Calculated properties

According to r2SCAN, Tc2N (technetium nitride) (P63/mmc) has a bulk modulus of 366 GPa.
At the r2SCAN level, SrCuF4 (strontium copper fluoride) (I41/a) shows a bulk modulus of 66 GPa.
According to r2SCAN, intermetallic K2CuBi (Cmcm) has a bulk modulus of 18 GPa.
According to PBEsol, intermetallic CrRuFeAl (F-43m) has a bulk modulus of 241 GPa.
According to r2SCAN, Sc4ZrN4 (I4/m) has a bulk modulus of 177 GPa.
At the r2SCAN level, intermetallic HfWGa (Pmmn) shows a bulk modulus of 182 GPa.
At the MACE-MPA-0+D3(BJ) (machine-learned potential) level, BeZn3O4 (beryllium zinc oxide) (P-4m2) shows a bulk modulus of 146 GPa.
According to BLYP, scandium aluminate perovskite has a bulk modulus of 195 GPa. When ScAlO3 (Pnma) is measured, the bulk modulus is 218 GPa (isothermal equation of state from diffraction to 5.2 GPa).
At the r2SCAN level, SnKS2Cl (Pnma) shows a bulk modulus of 30 GPa.
According to SevenNet-0 (machine-learned potential), MoNiCu (P-6m2) has a bulk modulus of 209 GPa.
According to PBEsol, intermetallic Sc2Mo (I4/mmm) has a bulk modulus of 76 GPa.
At the r2SCAN level, intermetallic FeAgZn2 (P4/mmm) shows a bulk modulus of 118 GPa.